DFT results

r²SCAN gives monoclinic AuRbCsF6 in Cm, No. 8 (under biaxial strain of +1% in the (010) plane) an atomic volume of 18.3 A^3/atom.
r²SCAN+rVV10 predicts that Y2ScIn3Te6 in C2/m has an atomic volume of 32.2 A^3/atom.
r²SCAN+rVV10 predicts that monoclinic Al3YSe6 in P2, No. 3 has an atomic volume of 25.4 A^3/atom.
r²SCAN predicts that tetragonal Li2BaSiO4 (lithium barium orthosilicate) in I-42m, No. 121 (under biaxial strain of -1% in the (100) plane) has an atomic volume of 12.2 A^3/atom. As measured, unstrained Li2BaSiO4 (P63cm) has a volume of 12.55 Å³/atom (298 K, diffraction).
r²SCAN+U gives monoclinic MoSc2O6 in P2/c, No. 13 an atomic volume of 10.8 A^3/atom.
GFN1-xTB (tight binding) predicts that tetragonal Ga3P2As in I-4m2, No. 119 (under biaxial strain of -3% in the (001) plane) has an atomic volume of 22.2 A^3/atom.
MACE-MPA-0+D3(BJ) (machine-learned potential) gives Sc2STe2 in Cm an atomic volume of 24.9 A^3/atom.
HSE gives tetragonal Ca3Sr2Ba in P4/mmm, No. 123 (under biaxial strain of +2% in the (100) plane) an atomic volume of 52.4 A^3/atom.
PET-OMAD-S (machine-learned potential) predicts that trigonal ZrY2N3 in P-3m1, No. 164 (at a pressure of 12 GPa) has an atomic volume of 12.5 A^3/atom.
AM05 predicts that tetragonal PtScY in P4/nmm, No. 129 has an atomic volume of 22.5 A^3/atom.
r²SCAN+U+rVV10 predicts that NaYCoCl6 in P-31c has an atomic volume of 24.5 A^3/atom.
AM05 predicts that tetragonal Bi2Pb5OSe in P4/mmm, No. 123 has an atomic volume of 30.0 A^3/atom.
r²SCAN+D3(BJ)-ATM gives tetragonal RbCsGeBr4 in I4mm, No. 107 (under biaxial strain of -2% in the (110) plane) an atomic volume of 36.4 A^3/atom.
AM05 gives trigonal VTiCSi in P-3m1, No. 164 (uniaxially strained by -1.6% along [0001]) an atomic volume of 11.7 A^3/atom.
r²SCAN predicts that monoclinic RuSr3O6 in C2/m, No. 12 has an atomic volume of 14.7 A^3/atom.
r²SCAN predicts that orthorhombic Ga2Zr5Sb2 in Cmce, No. 64 has an atomic volume of 21.7 A^3/atom.
r²SCAN predicts that LaPd2B2C in I4/mmm has an atomic volume of 13.4 A^3/atom.
DFT-LDA gives Xe in Im-3m an atomic volume of 50.4 A^3/atom.
r²SCAN predicts that triclinic GaSiO3 in P1, No. 1 has an atomic volume of 14.9 A^3/atom.
r²SCAN+rVV10 gives triclinic C15H16INO in P-1, No. 2 an atomic volume of 10.1 A^3/atom.
HSE predicts that hexagonal Cu2Ca2NAs in P-6m2, No. 187 has an atomic volume of 16.9 A^3/atom.
r²SCAN gives orthorhombic Al2CuPd5 in Pbam, No. 55 an atomic volume of 14.1 A^3/atom.
r²SCAN predicts that cubic GaMn3C in Pm-3m, No. 221 has an atomic volume of 12.6 A^3/atom. When it is measured, the volume is 11.83 Å³/atom (diffraction).
spline MEAM (force field) predicts that BC8 silicon has an atomic volume of 17.0 A^3/atom. When it is measured, the volume is 18.26 Å³/atom (diffraction).
HSEsol gives triclinic Sn7Cs24P2Te23 in P1, No. 1 an atomic volume of 45.3 A^3/atom.
MACE-MPA-0 (machine-learned potential) gives Ti3Ni3Si2Ge in P-6 an atomic volume of 13.5 A^3/atom.
r²SCAN predicts that monoclinic V2CrNa3S6 in C2/m, No. 12 has an atomic volume of 18.1 A^3/atom.
r²SCAN predicts that cubic InLuF6 in Fm-3m, No. 225 has an atomic volume of 18.5 A^3/atom.
r²SCAN gives tetragonal Pt2Mn in I41/amd, No. 141 an atomic volume of 14.9 A^3/atom.
GFN1-xTB (tight binding) predicts that orthorhombic ordered In0.8Al0.2P0.8Sb0.2 in Imm2, No. 44 (at a pressure of 4 GPa) has an atomic volume of 25.1 A^3/atom.
r²SCAN gives cubic Ru2CrTa in Fm-3m, No. 225 an atomic volume of 14.7 A^3/atom.
r²SCAN gives hexagonal GaPtU in P-62m, No. 189 an atomic volume of 19.9 A^3/atom.